| crystal | symmetry | case | expt. | method | result |
|---|---|---|---|---|---|
| PdSiTe3 | C2/m | - | - | r2SCAN+rVV10 | energy spacing of the two uppermost valence bands 0.17 eV |
| YbCo2Ge2 | I4/mmm | - | - | DFT-r2SCAN | Ge 4s PDOS per atom integrated over occupied states 1.3; occupied Ge 4s band center relative to the Fermi level -9.43 eV; Ge 4p PDOS per atom integrated over occupied states 3.0; occupied Ge 4p band center relative to the Fermi level -3.60 eV |
| SrCr(PO4)2 | C2/m | - | - | r2SCAN+U | magnetic moment per atom 0.17 Bohr magnetons per atom |
| TaAs (001)/Cu (100) stack | - | - | - | r2SCAN+rVV10 | closest atomic contact across the interface 2.41 angstrom |
| Y3Ga5ZrO14 | P321 | - | - | r2SCAN+SOC | band gap Eg including spin-orbit coupling (r2SCAN) 4.46 eV |
| TlNpBr4 | C2/c | - | - | r2SCAN+rVV10 | site-resolved magnetic moment (Np) 3.75 Bohr magnetons |
| triclinic La2W2O9 | - | - | - | GW (G₀W₀@r2SCAN) | theoretical Eg^dir 4.93 eV; spectral weight of the quasiparticle peak at the VBM 0.75; Z_CBM 0.80; bandgap calculated with spin–orbit coupling (SOC) 4.90 eV; theoretical direct band gap with SOC 4.90 eV |
| ordered ScTe0.5Se1.5 | P1 | ε_biax = -4.5% in the (010) plane, all other strains zero | - | DFT-r2SCAN | lowest zone-centre optic mode frequency (negative when imaginary) 48.33 cm⁻¹ |
| Ge3O4 | P42/mbc | chlorine at the oxygen position (Cl_{O}), at (x, y, z) = (0.33, 0.83, 0.25), Wyckoff 8g | - | DFT-HSE06 | (+/0) thermodynamic transition level above the valence band edge 2.33 eV; (+/0) thermodynamic transition level below the conduction band edge 0.85 eV; (0/−) thermodynamic transition level above the valence band edge 2.55 eV; (0/−) thermodynamic transition level below the conduction band edge 0.63 eV |
| Ca3MgS4 | R-3m | - | - | DFT-r2SCAN | E_form -2.25 eV/atom |
| lanthanum vanadate | P4/nbm | - | LaVO4 (P21/c): volume = 13.91 Å³/atom (diffraction) | PET-OMAD-S (machine-learned potential) | average volume per atom 13.5 Å³/atom |
| K4Er3ScO8 | R-3m | - | - | DFT-r2SCAN | E_above_hull 11 meV atom⁻¹; mass per unit volume 5.72 g/cm3 |
| Gd(SO4)(OH) | P21/c | - | - | DFT-r2SCAN | phonon cutoff frequency 3681 cm⁻¹; highest Γ-point LO phonon wavenumber 3681 cm⁻¹; first moment of the normalized phonon density of states 623 cm⁻¹; TD derived from the average phonon frequency 1195 K; maximum phonon gap width Δω_max 2408 cm⁻¹; zero-point energy (ZPE) 115.8 meV atom⁻¹ |
| La3Pd3Au2 | P-62m | - | - | DFT-r2SCAN | plasma energy ħω_p 3.02 eV; Fermi-surface rms average of vF 4.81 ×10⁵ m/s; product of resistivity and mean free path 27.6 ×10⁻¹⁶ Ω m²; min. plasma freq. 2.72 eV; ħω_p (max) 3.55 eV; electrical resistivity times electron mean free path (ρ·λ) for transport along the best axis 22.1 ×10⁻¹⁶ Ω m² |
| SrLaMn2O6 | I-42m | - | - | r2SCAN+U | magnetic moment per atom 0.70 Bohr magnetons per atom |
| ZrPdZn11 | C2/m | - | - | DFT-r2SCAN | Pd quadrupolar coupling constant CQ (absolute value) 30.8 MHz; highest nuclear quadrupole resonance frequency of palladium 9.12 MHz |